First-principles data

According to r²SCAN, Sc4MgRh2Zn (space group R-3m, no. 166) has a V/N of 18.2 Å^3/atom. At the r²SCAN level, Hf6MnSi2 (space group P-62m) shows a V/N of 18.9 Å^3/atom. In the lab, V2O5 (Pmmn) shows a volume of 12.91 Å³/atom (diffraction). According to r²SCAN+U+rVV10, divanadium pentoxide (space group P21/m, no. 11) (spin polarisation off) has a V/N of 12.2 Å^3/atom. At the r²SCAN level, MgNb4Ru5 (space group P4/mmm, no. 123) shows a V/N of 15.7 Å^3/atom. According to r²SCAN, Mn2FeGeN (space group P4/mmm, no. 123) has a V/N of 12.2 Å^3/atom. According to LDA, NbWAl (space group I4mm, no. 107) has a V/N of 16.0 Å^3/atom. At the SevenNet-l3i5 (machine-learned potential) level, Li3AcBi2 (space group P-3m1, no. 164) shows a V/N of 26.5 Å^3/atom. Measurements on Si (Fd-3m) find a volume of 20.02 Å³/atom (298 K, diffraction). At the modified Tersoff (force field) level, hexagonal diamond elemental silicon shows a V/N of 20.1 Å^3/atom.